DFT results

[DFT-PBEsol] D022 titanium trialuminide (TiAl3) in I4/mmm: entropy at 298.15 K = 90.04 J/(mol K); vs measured: standard entropy 92.4 J/(mol K) (powder, 298.15 K, adiabatic calorimetry)
[a learned potential, harmonic, at constant volume, on a structure that the potential relaxed and DFT didn't] Sr4Sn3VO12 in P21: harmonic heat capacity at 298 K by a learned potential = 396 J/(mol K)
[r2SCAN, quasi-harmonic to first order, at constant pressure] fluorite-type niobium dihydride (NbH2) in Fm-3m: heat capacity at constant pressure at 300 K by r2SCAN = 30.3 J/(mol K)
[PET-OMAD-S (machine-learned potential)] NaLiNb2O6 in R3: mean linear thermal expansion coefficient at 300 K = 20.23 10⁻⁶/K, mean Grüneisen parameter at 300 K = 1.574, heat capacity at constant pressure at 300 K = 199.4 J/(mol K), entropy at 298.15 K = 200.4 J/(mol K)
[PBEsol, quasi-harmonic to first order, at constant pressure] HfTi4Ta in P6/mmm: heat capacity at constant pressure at 300 K by PBEsol = 147.6 J/(mol K)
[r2SCAN+rVV10, harmonic] Cs2SrH2F2 in I4/mmm: ratio of the lowest phonon gap's upper edge to its lower (1 if there is no gap) by r2SCAN = 1.64, zero-point energy by r2SCAN = 48.3 meV per atom, vibrational entropy at 298 K by r2SCAN = 242.2 J/(mol K)
[PET-MAD, harmonic, at constant volume, on a structure that the potential relaxed and DFT didn't] KNaPtAs2 in P21/c: harmonic heat capacity at 298 K by a learned potential = 119.5 J/(mol K)
[r2SCAN, quasi-harmonic to first order, at constant pressure, with the electrons' part, if any] K3Sm(BO3)2 in Pnma: heat capacity at constant pressure at 300 K by r2SCAN = 222 J/(mol K)
[harmonic phonons (r2SCAN+U, with PBEsol+U's Born charges)] Li2Co3O6 in C2/m, element: Li: ratio of the lowest phonon gap's upper edge to its lower (1 if there is no gap) by r2SCAN+U = 1, zero-point energy by r2SCAN+U = 80.1 meV per atom, vibrational entropy at 298 K by r2SCAN+U = 146 J/(mol K), harmonic heat capacity at 298 K by r2SCAN+U = 191 J/(mol K), mean frequency of Li's vibrations by r2SCAN+U = 315 cm⁻¹, mean force constant of Li by r2SCAN+U = 44 N/m
[DFT-PBEsol] TiNb2B6 in R-3m: mean linear thermal expansion coefficient at 300 K = 5.018 10⁻⁶/K, mean Grüneisen parameter at 300 K = 1.491, heat capacity at constant pressure at 300 K = 142.02 J/(mol K), entropy at 298.15 K = 101.43 J/(mol K)
[DFT-PBEsol] bcc niobium (Nb): mean linear thermal expansion coefficient at 300 K = 6.887 10⁻⁶/K, mean Grüneisen parameter at 300 K = 1.612, heat capacity at constant pressure at 300 K = 25.07 J/(mol K), entropy at 298.15 K = 36.41 J/(mol K); vs measured: linear thermal expansion coefficient 7.2 10⁻⁶/K, Grüneisen parameter 1.58, heat capacity 24.6 J/(mol K) (298.15 K, evaluated compilation), standard entropy 36.27 J/(mol K) (298 K)
[a learned potential, harmonic, on a structure that the potential relaxed and DFT didn't] Mg2B3H13 in Cc: ratio of the lowest phonon gap's upper edge to its lower (1 if there is no gap) by a learned potential = 1.22, zero-point energy by a learned potential = 200.3 meV per atom, vibrational entropy at 298 K by a learned potential = 202 J/(mol K)
[PET-OMAD-S (machine-learned potential)] KLaO2 in R-3m: lowest optical phonon at the zone centre (negative if imaginary) = 106.4 cm⁻¹, mean linear thermal expansion coefficient at 300 K = 12.39 10⁻⁶/K, thermal expansion coefficient across the c axis at 300 K = 13.97 10⁻⁶/K, thermal expansion coefficient along the c axis at 300 K = 9.233 10⁻⁶/K, mean Grüneisen parameter at 300 K = 1.717, heat capacity at constant pressure at 300 K = 93.00 J/(mol K)
[PBEsol, harmonic] K2LiVF6 in Fm-3m: top of the phonon spectrum by PBEsol = 581 cm⁻¹, most imaginary phonon (negative, or 0 if there is none) by PBEsol = 0 cm⁻¹, lowest optical phonon at Γ (negative if imaginary) by PBEsol = 81 cm⁻¹, harmonic heat capacity at 298 K by PBEsol = 219 J/(mol K)
[DFT (LDA)] CaLa in P4/mmm: mean linear thermal expansion coefficient at 300 K = 3.256 10⁻⁶/K, mean Grüneisen parameter at 300 K = 0.211, heat capacity at constant pressure at 300 K = 51.22 J/(mol K), entropy at 298.15 K = 103.56 J/(mol K)
[PET-OMAD-S (machine-learned potential)] RuSe2 in Pa-3, at 3 GPa: lowest optical phonon at the zone centre (negative if imaginary) = 134.2 cm⁻¹, mean linear thermal expansion coefficient at 300 K = 7.375 10⁻⁶/K, mean Grüneisen parameter at 300 K = 1.591, heat capacity at constant pressure at 300 K = 69.03 J/(mol K), entropy at 298.15 K = 79.68 J/(mol K); vs measured: RuSe2 (Pa-3) at ambient pressure: linear thermal expansion coefficient 8.87 10⁻⁶/K (powder, 298 K, X-ray diffraction), standard entropy 80.8 J/(mol K) (298 K); RuSe2 (pyrite type, Pa-3) at ambient pressure: heat capacity 72.2 J/(mol K) (298 K)
[DFT-PBE] B2 ScAg in Pm-3m: mean linear thermal expansion coefficient at 300 K = 14.77 10⁻⁶/K, mean Grüneisen parameter at 300 K = 1.772, heat capacity at constant pressure at 300 K = 50.76 J/(mol K), entropy at 298.15 K = 85.64 J/(mol K)
[r2SCAN, harmonic] lithium peroxide (Li2O2) in P-6m2: ratio of the lowest phonon gap's upper edge to its lower (1 if there is no gap) by r2SCAN = 1.17, zero-point energy by r2SCAN = 74.6 meV per atom, vibrational entropy at 298 K by r2SCAN = 61.2 J/(mol K); vs measured: Li2O2 (hexagonal, P63/mmc): standard entropy 13.5 cal/(mol K)
[PBEsol, harmonic, at constant volume] Mo5Re3 in P-4m2: harmonic heat capacity at 298 K by PBEsol = 188.8 J/(mol K)
[harmonic phonons (r2SCAN+U+rVV10, with PBEsol+U's Born charges)] spinel cobalt orthotitanate (Co2TiO4) in Fd-3m: ratio of the lowest phonon gap's upper edge to its lower (1 if there is no gap) by r2SCAN+U = 1.24, zero-point energy by r2SCAN+U = 66.1 meV per atom, vibrational entropy at 298 K by r2SCAN+U = 128.1 J/(mol K), harmonic heat capacity at 298 K by r2SCAN+U = 135.1 J/(mol K); vs measured: heat capacity 160 J/(mol K) (300 K)
[PBEsol with the coupling to phonons] L12 ScGa3: Sommerfeld coefficient γ = 6.85 mJ/(mol K²); vs measured: Sommerfeld coefficient 7.04 mJ/(mol K²) (below 8 K, from the heat capacity, on a single crystal)
[r2SCAN+U, harmonic, at constant volume] Li2CrO3 in Immm: harmonic heat capacity at 298 K by r2SCAN+U = 109.8 J/(mol K)
[PBEsol, harmonic] MgAgAs-type ScAuSn, element: Au: ratio of the lowest phonon gap's upper edge to its lower (1 if there is no gap) by PBEsol = 1.28, zero-point energy by PBEsol = 27.4 meV per atom, vibrational entropy at 298 K by PBEsol = 109.8 J/(mol K), mean frequency of Au's vibrations by PBEsol = 101 cm⁻¹, mean force constant of Au by PBEsol = 140 N/m, root-mean-square displacement of Au along one axis at 0 K by PBEsol = 0.0317 Å
[r2SCAN, harmonic, at constant volume] BaLa2PtO5 in P4/mbm, element: Ba: harmonic heat capacity at 298 K by r2SCAN = 191.7 J/(mol K)
[DFT-PBEsol] Ti4CN3 in Pm-3m: mean linear thermal expansion coefficient at 300 K = 6.375 10⁻⁶/K, mean Grüneisen parameter at 300 K = 1.771, heat capacity at constant pressure at 300 K = 145.12 J/(mol K), entropy at 298.15 K = 109.36 J/(mol K)
[PBEsol, quasi-harmonic to first order, at constant pressure] TcSiP in Cm: heat capacity at constant pressure at 300 K by PBEsol = 63.9 J/(mol K)
[PBEsol, quasi-harmonic to first order, at constant pressure, with the electrons' part, if any] Mo2NiAl2B2 in Cmmm: heat capacity at constant pressure at 300 K by PBEsol = 142.1 J/(mol K)
[r2SCAN+rVV10, harmonic] Rh3Te4 in C2/m, element: Te: ratio of the lowest phonon gap's upper edge to its lower (1 if there is no gap) by r2SCAN = 1, zero-point energy by r2SCAN = 28.7 meV per atom, vibrational entropy at 298 K by r2SCAN = 245.7 J/(mol K), mean frequency of Te's vibrations by r2SCAN = 146 cm⁻¹, mean force constant of Te by r2SCAN = 183 N/m, root-mean-square displacement of Te along one axis at 0 K by r2SCAN = 0.0333 Å
[harmonic phonons (r2SCAN+U, with PBE+U's Born charges)] CoAs2O6 in P-31m: mean phonon frequency by r2SCAN+U = 444 cm⁻¹, top of the phonon spectrum by r2SCAN+U = 782 cm⁻¹, zero-point energy by r2SCAN+U = 82.5 meV per atom, harmonic heat capacity at 298 K by r2SCAN+U = 153.0 J/(mol K)
[PBEsol, quasi-harmonic to first order, at constant pressure, with the electrons' part, if any] Cu6P2S in P-3m1: heat capacity at constant pressure at 300 K by PBEsol = 222.3 J/(mol K)
[a learned potential, harmonic, on a structure that the potential relaxed and DFT didn't] orthorhombic perovskite yttrium scandate (YScO3): ratio of the lowest phonon gap's upper edge to its lower (1 if there is no gap) by a learned potential = 1.05, zero-point energy by a learned potential = 65.5 meV per atom, vibrational entropy at 298 K by a learned potential = 92.0 J/(mol K)
[PET-OMAD-S (machine-learned potential)] LiIrIn2 in Fm-3m: lowest optical phonon at the zone centre (negative if imaginary) = 125.3 cm⁻¹, mean linear thermal expansion coefficient at 300 K = 13.82 10⁻⁶/K, mean Grüneisen parameter at 300 K = 1.965, heat capacity at constant pressure at 300 K = 95.72 J/(mol K), entropy at 298.15 K = 145.16 J/(mol K)